First-principles data

1. Ni3Si [Pm-3m], -0.8% uniaxial strain along [110]: DFT (PBE) (remark: doubtful) DOS within ~0.2 eV of EF 0.471 states/eV per atom
2. BaIClF [I4/mmm]: r2SCAN meta-GGA V/N 34 A^3/atom
3. LiAgIn₂Te₄ [I-4]: DFT (PBEsol) V/N 33 A^3/atom
4. γ-InSe, gap: HSE06, wavelength: 589, thickness: 500: r2SCAN+rVV10 with independent particles and HSE06's gap, where absorption reaches 1 per μm photon energy at α = 1 × 10⁴ cm⁻¹ 1.24 eV
5. NaIn [Fd-3m], (001) plane strained biaxially by -1.2%: MACE-MPA-0 (machine-learned potential) frequency of the lowest Γ-point optical mode (negative values denote imaginary frequencies) 90.91 cm-1
6. TlPb₂O₂Cl₃ [C2/m]: optB86b-vdW heat of formation -1.2 eV per atom
7. ZrNH [Cmce]: r2SCAN meta-GGA heat of formation -1.2 eV per atom
8. BaSr₂Ti₃O₉ [P4/mmm]: DFT-LDA (remark: doubtful) hole effective mass (harmonic mean over directions) 1.127 mₑ
9. PtAl12 [Cmmm], (061) surface: r2SCAN meta-GGA WF 4.2 eV
10. CdCl₂ [R-3m], (0001) plane strained biaxially by +1.2%: HSE06@PBE calculated energy gap 4.7 eV; vs experiment: unstrained CdCl2 (R-3m): band gap = 6.4 eV (single crystal, near-normal-incidence reflectance)
11. rock-salt BaS [Fm-3m], at 1.5 GPa: PET-OMAD-S (machine-learned potential) polycrystalline longitudinal sound velocity 4.244 km s⁻¹, aggregate shear-wave velocity VS 2.346 km s⁻¹, Debye characteristic temperature from elastic data 248.0 K
12. InGaSe₂ [R3m], two-dimensional crystal, 2-layer: PET-MAD-S 1.6+D3(BJ) (machine-learned potential) energy of cleavage 0.3 J/m^2